{"compound": "tin disulfide", "space_group": "No. 166", "system": "electron transport", "method": "r2SCAN+SOC", "thermopower at 600 K for a doping level of 1e+18 cm⁻³ [μV K⁻¹]": -630, "thermopower at 600 K for a doping level of 1e+19 cm⁻³ [μV K⁻¹]": -432, "thermopower at 600 K for a doping level of 1e+20 cm⁻³ [μV K⁻¹]": -236, "thermopower at 600 K for a doping level of 1e+21 cm⁻³ [μV K⁻¹]": -69}
{"compound": "Sr2LaBiO6", "space_group": "No. 148", "method": "r2SCAN", "remark": "without LO-TO splitting", "top zone-centre optical mode [cm-1]": 638}
{"compound": "CsAs3O8", "space_group": "No. 15", "system": "electron transport", "method": "r2SCAN+SOC", "thermopower at 300 K for a doping level of 1e+18 cm⁻³ [μV K⁻¹]": -406, "thermopower at 300 K for a doping level of 1e+19 cm⁻³ [μV K⁻¹]": -215, "thermopower at 300 K for a doping level of 1e+20 cm⁻³ [μV K⁻¹]": -70}
{"compound": "MgFePd4Ga2", "space_group": "No. 123", "method": "r2SCAN", "K0 [GPa]": 149}
{"compound": "α-NaFeO2-type SrHfN2", "system": "native hafnium interstitial", "method": "r2SCAN with HSE06 band edges", "remark": "further charges may be stable", "(4+/3+) CTL above the VBM [eV]": 1.17, "(4+/3+) CTL below the CBM [eV]": 0.02, "(3+/2+) CTL above the VBM [eV]": 1.18, "(3+/2+) CTL below the CBM [eV]": 0.01, "(2+/+) CTL above the VBM [eV]": 1.19, "(2+/+) CTL below the CBM [eV]": 0.00}
{"compound": "SrMnSn", "space_group": "No. 129", "system": "at 1.5 GPa", "method": "PBEsol+DMFT", "largest persistent d-electron local moment in the paramagnet [μ_B]": 4.677, "highest instantaneous on-site magnetic moment of the d electrons [μ_B]": 4.716}
{"compound": "strontium oxychloride", "space_group": "No. 186", "method": "r2SCAN+rVV10 shifted to the HSE06 gap", "direct optical absorption onset E_onset at 1 μm⁻¹ [eV]": 6.40, "computed energy difference ΔE (absorption onset minus band gap) [eV]": 0.23, "direct optical absorption onset E_onset at 10 μm⁻¹ [eV]": 7.04, "α at 589 nm (direct transitions only) [per μm]": 0.00, "theoretical maximum power conversion efficiency of a 0.5 μm thick solar cell from direct absorption [%]": 0.0}
{"compound": "Ca4BiPO", "space_group": "No. 107", "method": "r2SCAN", "heat capacity per unit mass at constant volume and 298 K [J g⁻¹ K⁻¹]": 0.385}
{"compound": "CdCl2-type cobalt chloride", "method": "BEEF-vdW", "computed Eg [eV]": 0.70, "lab value": "optical gap 3.35 eV (single crystal, charge-transfer absorption edge)"}
{"compound": "NdCl3·6H2O", "space_group": "No. 13", "method": "r2SCAN+rVV10", "B/G ratio": 2.55, "longitudinal speed of sound [km s⁻¹]": 4.06, "transverse sound velocity [km s⁻¹]": 2.06, "average acoustic velocity [km s⁻¹]": 2.31, "Debye temperature [K]": 307, "lower limit of lattice thermal conductivity [W m-1 K-1]": 0.91}
{"compound": "KBi2SbO6", "space_group": "No. 146", "method": "r2SCAN shifted to the HSE06 gap+SOC", "RI at 589 nm (polarization ⊥ c)": 2.43, "refractive index along the c axis at 589 nm": 2.34}
{"compound": "CTe2", "space_group": "Cmce", "method": "r2SCAN+D3(BJ)", "d_max from C to its first coordination shell [Å]": 1.907}
{"compound": "Nb3Se4", "space_group": "No. 176", "method": "r2SCAN", "modulus of rigidity [GPa]": 45.2, "modulus of elasticity [GPa]": 113, "negative ratio of transverse to axial strain": 0.25, "theoretical density [g/cc]": 6.41, "bulk modulus −V(∂P/∂V) [GPa]": 73.7, "universal anisotropy factor AU": 0.53}
{"compound": "BaAl4S7", "space_group": "No. 31", "system": "at 600 K", "method": "r2SCAN", "cubic-to-harmonic force ratio in percent at classical thermal displacements": 24, "percentage of the inverse lifetime of heat-carrying phonons due to four-phonon collisions": 23, "percentage of lattice thermal conductivity from wave-like tunnelling": 45}
{"compound": "Ba6RhAgAu2", "space_group": "No. 146", "method": "r2SCAN", "Ba 5d PDOS at EF (states/eV/Ba atom)": 0.57, "Rh 4d PDOS at EF (states/eV/Rh atom)": 0.12, "Ag 4d PDOS at EF (states/eV/Ag atom)": 0.013, "Au 5d PDOS at EF (states/eV/Au atom)": 0.017}
{"compound": "BaPd2S4", "space_group": "P21/m", "method": "r2SCAN", "CB effective mass me* at 10° from the a* direction [m₀]": 0.47, "electron effective mass me* at 10° from c [m₀]": 1.4, "me* along b [m₀]": 1.4}
{"compound": "NbCrMo2C2N2", "space_group": "P-3m1", "system": "+3% uniaxial strain along [11-20], other dimensions held", "method": "r2SCAN", "computed Eg [eV]": 0.00}
{"compound": "Mg2MnCr3S8", "space_group": "No. 166", "method": "r2SCAN", "ρλ product along the least favorable axis [×10⁻¹⁶ Ω m²]": 97.3, "charge-current spin polarization Pj [%]": 100}
{"compound": "SrNi9Zn4", "space_group": "No. 140", "method": "r2SCAN", "Ni 3d orbital occupancy per atom": 9.0, "EF-referenced center of mass of the occupied Ni 3d partial DOS [eV]": -1.75, "Zn 3d orbital occupancy per atom": 10, "EF-referenced center of mass of the occupied Zn 3d partial DOS [eV]": -7.24}
{"compound": "Ca2PdAuP2", "space_group": "No. 187", "method": "r2SCAN", "DOS at the Fermi level [per eV per atom]": 0.17}
{"compound": "Ca3FeCu2O6", "space_group": "No. 12", "method": "MS-B86bl", "remark": "doubtful: it includes the strain energy of another functional's geometry", "enthalpy of formation [eV atom⁻¹]": -1.79}
{"compound": "FeSbO4", "space_group": "P21/c", "method": "r2SCAN+U", "modulus of rigidity [GPa]": 105, "modulus of elasticity [GPa]": 268}
{"compound": "Nd10S19", "space_group": "No. 86", "system": "arsenic substitutional on sulfur, site 8g at 0.08 0.61 0.75, in the growth that favours it most", "method": "r2SCAN with HSE06 band edges", "remark": "further charges may be stable", "formation energy E_f of the defect with charge +1 for a Fermi level at the top of the valence band [eV]": 0.39, "formation energy E_f of the defect with charge -1 for a Fermi level at the top of the valence band [eV]": 1.39}
{"compound": "Cs3Au2Br", "space_group": "No. 123", "method": "HSE06", "computed Eg [eV]": 2.01}
{"compound": "Sc4In3Sn", "space_group": "Pmm2", "method": "r2SCAN", "unscreened intraband plasma energy [eV]": 3.08, "lowest unscreened intraband plasma energy over electric-field directions [eV]": 2.43, "first (lowest) plasmon energy [eV]": 12.84, "solar absorptance of an opaque sample [%]": 50, "luminous transmittance T_lum for a 10 nm thin film [%]": 33, "energy width ΔE of the hyperbolic window [eV]": 0.00}
{"compound": "CsSrPdF6", "space_group": "No. 74", "method": "r2SCAN shifted to the HSE06 gap", "direct optical absorption onset E_onset at 1 μm⁻¹ [eV]": 3.26, "computed energy difference ΔE (absorption onset minus band gap) [eV]": 0.01, "direct optical absorption onset E_onset at 10 μm⁻¹ [eV]": 3.27, "α at 589 nm (direct transitions only) [per μm]": 0.00, "theoretical maximum power conversion efficiency of a 0.5 μm thick solar cell from direct absorption [%]": 2.5}
{"compound": "non-crystalline Se50Si20S16Ge14", "method": "r2SCAN+rVV10", "remark": "a learned potential made the glass", "phonon heat capacity Cv(100 K) in the harmonic approximation [J g⁻¹ K⁻¹]": 0.232, "phonon heat capacity Cv(150 K) in the harmonic approximation [J g⁻¹ K⁻¹]": 0.292, "phonon heat capacity Cv(200 K) in the harmonic approximation [J g⁻¹ K⁻¹]": 0.329, "phonon heat capacity Cv(250 K) in the harmonic approximation [J g⁻¹ K⁻¹]": 0.353, "phonon heat capacity Cv(300 K) in the harmonic approximation [J g⁻¹ K⁻¹]": 0.368, "phonon heat capacity Cv(400 K) in the harmonic approximation [J g⁻¹ K⁻¹]": 0.386}
{"compound": "arsenic triselenide", "space_group": "No. 2", "method": "r2SCAN+rVV10 shifted to the HSE06 gap", "index of refraction at 589 nm for light polarized 37° from the c-axis": 3.11, "refractive index at 589 nm for light polarized at 27° to b": 3.25, "n (λ = 589 nm, E at 25° to a)": 3.33}
{"compound": "neodymium formate", "space_group": "No. 160", "method": "r2SCAN", "K0 [GPa]": 84}
{"compound": "CdZn4Te4Se", "space_group": "No. 44", "system": "tungsten substitutional on cadmium", "method": "r2SCAN+rVV10, against HSE06's band edges", "donor transition level below the conduction band minimum [eV]": 0.69, "distance of the deepest charge transition level from the closer band edge [eV]": 0.69}
{"compound": "NbSn3S8", "space_group": "No. 164", "system": "at 0.5 GPa", "method": "rVV10", "density of states within about 0.4 eV of the Fermi energy [states/eV per atom]": 0.322}
{"compound": "cobalt(II) iodate", "space_group": "No. 4", "method": "r2SCAN shifted to the HSE06 gap", "direct optical absorption onset E_onset at 1 μm⁻¹ [eV]": 3.81, "computed energy difference ΔE (absorption onset minus band gap) [eV]": 0.12, "direct optical absorption onset E_onset at 10 μm⁻¹ [eV]": 5.32, "α at 589 nm (direct transitions only) [per μm]": 0.00, "theoretical maximum power conversion efficiency of a 0.5 μm thick solar cell from direct absorption [%]": 0.3}